Simulation summary

monazite EuO4P was studied in r2SCAN meta-GGA, where its bulk modulus equals 117 GPa. Experimentally, it has a bulk modulus of 127 GPa (polycrystal).
Within r2SCAN meta-GGA, Ag3Ba2Sr in P4/mmm, #123 is found to have a states at the Fermi level of 0.92 per eV per atom.
Within r2SCAN meta-GGA, CRu6Zr2 in Fm-3m, #225 is found to have a field gradient Vzz (Zr) of 0.00 ×10²¹ V/m², a field gradient Vzz (Ru) of -5.90 ×10²¹ V/m², a field gradient's asymmetry (Ru) of 0.00, a quadrupole coupling size (Ru) of 65.7 MHz, a highest NQR line (Ru) of 19.7 MHz and a field gradient Vzz (C) of 0.00 ×10²¹ V/m².
Within r2SCAN with HSE06 band edges, the TiSi2/AlSb(001) contact (remark: this method failed a lab check: a barrier's change between two contacts on one III–V crystal; this method failed a lab check: a barrier's change between two nitrides or other such compounds on Si or Ge) is found to have an electron barrier of 0.83 eV and a hole barrier of 0.74 eV.
Sc5Mg3 in P4/mmm was studied in r2SCAN meta-GGA, where its shear modulus equals 29.6 GPa, its Young's modulus equals 74.5 GPa, its Poisson ratio equals 0.26, its density equals 2.58 g/cm³, its hydrostatic bulk modulus equals 51.4 GPa and its universal anisotropy index equals 3.9.
H14Mg3Yb4 in P-62m, #189 was studied in r2SCAN meta-GGA, where its energy of formation equals -0.5 eV/atom.
Fm-3m Ir2P(100) on Fm-3m CaS(100) was studied in r2SCAN+rVV10, where its shortest distance across equals 2.60 Å and its interface dipole equals 2.01 eV.
Within r2SCAN+rVV10, a film of Ni3N(0001) on Ag2BaS2(0001) is found to have a shortest distance across of 2.35 Å and an interface dipole of 1.61 eV.
CdF6KRh in Imma, #74 was studied in r2SCAN meta-GGA, where its distance to the next valence band equals 0.03 eV.
Within r2SCAN meta-GGA, La2NbO6Rb in C2/m, #12 (calculated at 300 K) is found to have a frequency below which heat is carried in 100 nm grains (50%) of 58 cm-1 and a frequency below which heat is carried in 100 nm grains (90%) of 253 cm-1.
Bi3Rb2 in Immm, #71 was studied in r2SCAN+rVV10, where its mean surface energy of the equilibrium shape equals 0.27 J/m², its share of the equilibrium shape on its main form of face equals 58 %, its flatness of the equilibrium shape equals 1.091, its elongation of the equilibrium shape equals 1.02, its sphericity of the equilibrium shape equals 0.92 and its formation energy of a 5 nm particle equals -0.279 eV per atom.
Within r2SCAN meta-GGA, the (116) surface of CuIn2PS2 in I-4m2 (ending in InS over CuP) is found to have a tensile surface stress averaged over directions of 0.2 N/m.
Within r2SCAN meta-GGA, Zr6Co16Ge7 in Fm-3m is found to have an energy of formation of -0.4 eV/atom.
C4H9ClO2S in P21/c, #14 was studied in r2SCAN+rVV10, where its elastic constant (C44) equals 11.5 GPa, its elastic constant (C55) equals 5.6 GPa, its elastic constant (C66) equals 4.6 GPa, its elastic constant (C15) equals -1.1 GPa, its elastic constant (C25) equals -4.9 GPa and its elastic constant (C35) equals -3.4 GPa.
O12Rb3U4 in R-3m, #166 was studied in r2SCAN+U, where its volume equals 17 Å³/atom.
sinoite (N2OSi2) was studied in DD-r2SCANH, where its computed band gap equals 8.1 eV.